Computed values

rhombohedral As2CdMgO8Sr [#146] by DFT (PBEsol) => Γ-point frequency of the computational cell's topmost phonon branch 889.1 cm^-1
EuGd2BeO5 [P21/c] by DFT (r2SCAN) => distance to the convex hull 0.0 meV per atom, cohesive energy Ec 6.56 eV/atom, density 8.51 g/cm^3
tetragonal BaGaZn [#129] by DFT (r2SCAN) => lowest ω_opt(Γ) (< 0 if imaginary) 55.37 cm^-1
SrMg2Zn2Sn2 [R-3m] by DFT (r2SCAN) => ωp 3.41 eV, Fermi-surface rms average of vF 7.75 ×10⁵ m/s, ρλ 34.9 ×10⁻¹⁶ Ω m², smallest intraband plasma frequency 2.58 eV, Drude plasma energy (maximum over directions) 3.76 eV, ρλ product along the best axis 30.1 ×10⁻¹⁶ Ω m²
Zn5OS4 [Cmc21], ion: Mn2+ by a hybrid's calculation of manganese's light (HSE06 ΔSCF on r²SCAN+U's structure, scaled to measurement) => Mn²⁺ emission energy 2.32 eV
orthorhombic As2B3InSb2 [#38], (001) plane strained biaxially by -4.5%, remaining dimensions unchanged by hybrid DFT (HSE06) => calculated E_gap 0.00 eV
tetragonal Mo4N4Ta [#87] by optB88-vdW => density of states N(E) averaged over approximately EF ± 0.2 eV 0.316 states/eV per atom
orthorhombic Bi3PY4 [#65] by r²SCAN+rVV10 => P-site Vzz 0.50 ×10²¹ V/m², η of the EFG at P 0.77